Calculations on InYN2 [P-4m2, tetragonal] with DFT (PBEsol) yield a m_e* of 0.21 m₀. With r²SCAN+rVV10, we obtain for PbSnS2 [Pmc21] an average volume per atom of 25.2 Å³ per atom. With r2SCAN meta-GGA, we obtain for Be3Cu2Zr [Cmmm, orthorhombic] an average volume per atom of 11.6 Å³ per atom. With PBE+SOC, we obtain for TiHfBa2Se6 [P-3m1, trigonal] a DOS within ~0.2 eV of E_F of 0.270 states/eV per atom. Calculations on L10 ZnPt (external pressure of 2.5 GPa) with optB88-vdW yield a DOS within ~0.2 eV of E_F of 0.227 states/eV per atom and a mean Fermi velocity ⟨v_F⟩ of 11.14 10⁵ m/s. Calculations on Tc3ReZr2 [P6_3/mmc, hexagonal] with r²SCAN with the coupling to phonons yield a r2SCAN Sommerfeld coefficient of 24.40 mJ/(mol K²). With r2SCAN meta-GGA, we obtain for Dy4Ba3O9 [R3, rhombohedral] (remark: 4f levels left out) a theoretical smallest valence-to-conduction band separation at the same k-point of 4.17 eV. Calculations on the (1 0 0) facet of matlockite-type SrFBr [P4/nmm, tetragonal] (d_slab = 10.5 Å) with HSE06@PBE yield a VBM depth below vacuum of 6.64 eV. In the lab, RbAuI4O12 (C2) shows a band gap of 2.5 eV. Calculations on RbAuI4O12 [C2, monoclinic] with HSE06 hybrid DFT yield a theoretical smallest valence-to-conduction band separation at the same k-point of 3.75 eV. Calculations on SnSiO4 [Cmmm] with GW (G0W0@PBE) yield a theoretical direct band gap of 4.409 eV. With r²SCAN+rVV10, we obtain for Th2SbN2 [I4/mmm] an energy above the convex hull of competing phases of -28 meV/atom. Calculations on ZnAuCuTi [F-43m, cubic] with r2SCAN meta-GGA yield a volumetric mass density of 10.54 g/cm³, an energy above the convex hull of competing phases of 27 meV/atom, a cohesive energy of 3.65 eV/atom and a total density of states (TDOS) at E_F of 0.43 per eV per atom. With PET-OMAD-S (machine-learned potential), we obtain for elpasolite InNaRb2F6 a Voigt–Reuss–Hill shear modulus of 22.05 GPa, a VRH Young's modulus of 55.71 GPa, a c11 of 76.04 GPa, a c12 of 20.80 GPa, a c44 of 18.96 GPa and a Poisson's ratio (Voigt–Reuss–Hill average) of 0.263. Calculations on Bi3Zr5Se [P6_3/mcm, hexagonal] with isotropic Eliashberg theory in r²SCAN yield an isotropic Eliashberg T_c (r2SCAN) of 1.4 K. With DFT (PBE), we obtain for HfBeN2 [P3m1, trigonal] a volumetric mass density of 8.51 g/cm³, an energy above the convex hull of competing phases of 138 meV/atom and a cohesive energy of 6.39 eV/atom. Calculations on Ca3B2N4 [R-3m] with HSE06, on the structure from r²SCAN yield a HSE06 electronic dielectric constant of 3.78. With r2SCAN meta-GGA, we obtain for PtRu2 [P-3m1] a (ρλ)_ab of 3.887 10⁻¹⁶ Ω m² and a c-axis resistivity–mean free path product of 8.254 10⁻¹⁶ Ω m². With TASK, we obtain for tin tetrachloride [P2_1/c, monoclinic] a TASK-calculated energy separation between the lowest direct gap and the fundamental gap of 0.00 eV. With r2SCAN meta-GGA, we obtain for double perovskite IrFeLa2O6 a volumetric mass density of 8.31 g/cm³, an energy above the convex hull of competing phases of 23 meV/atom and a cohesive energy of 6.19 eV/atom. With PET-OMAD-S+D3(BJ) (machine-learned potential), we obtain for an ultrathin sheet of PtSnS3Se [Pm, monoclinic] (2-layer stack) a cleaving energy of 0.71 J/m². With PET-OMat-S (machine-learned potential), we obtain for AlInMgO4 [R3m, rhombohedral] a c44 of 70.33 GPa, a Poisson's ratio (Voigt–Reuss–Hill average) of 0.309, a v_L (polycrystal) of 7.177 km s⁻¹, a v_t (polycrystal) of 3.770 km s⁻¹ and a Debye temperature derived from elastic moduli of 555.6 K. As measured, HgTe (F-43m) has a surface ionisation energy of 5.5 eV (photoelectric threshold). With DFT (PBE), we obtain for the (110) surface of HgTe [F-43m] (11.5 Å film) a VBM depth below vacuum of 4.79 eV. With r²SCAN, for one domain at 0 K, we obtain for potassium stannate [Cmc2_1, orthorhombic] a magnitude of the longitudinal piezoelectric coefficient d_33 along c of 4.8 pC/N. Calculations on EuCa2SbN [P4/mmm, tetragonal] with r2SCAN meta-GGA yield a largest local moment of 6.63 μB, a μ_0M of 0.68 T, a magnitude of the spin polarization at the Fermi level of 86 % and a lowest energy among non-FM spin configurations, referenced to FM of 6 meV per magnetic atom. With r²SCAN+rVV10, we obtain for Na2GeP2Se6 [C2/m, monoclinic] a net spin moment of 0.00 μB/atom. Calculations on SnGeSiN4 [Pm] (-1% uniaxial strain along [100]) with PBE+D3(BJ) yield a m_e* of 0.30 m₀. Measurements on InAu2Zr (Fm-3m) find a volume of 19.05 Å³/atom (diffraction). With PET-OMAD-S (machine-learned potential), we obtain for L21 InAu2Zr an average volume per atom of 18.9 Å³ per atom. With DFT (PBEsol), we obtain for NbTa2N3 [P-6, hexagonal] (remark: doubtful) a DOS within ~0.2 eV of E_F of 0.105 states/eV per atom. Calculations on a neutral missing N atom (site 1 of 3) in Ti2Zr3N5 [R-3m, rhombohedral] (40-site supercell) with DFT (PBE) yield an average nearest-neighbor outward relaxation at the defect site of 0.069 Å and a largest host-atom relaxation distance of 0.103 Å. Experiment gives unstrained CaS (Fm-3m) a band gap of 4.4 eV. Calculations on B1 calcium sulfide (biaxially strained by -0.8% in the (111) plane) with HSE06 hybrid DFT yield a theoretical bandgap energy of 3.31 eV. With r2SCAN meta-GGA, we obtain for InTi3 [Fm-3m, cubic] an average volume per atom of 18.3 Å³ per atom. Calculations on Os2BaO6 [C2/m, monoclinic] with r2SCAN meta-GGA yield an E_form of -1.65 eV/atom.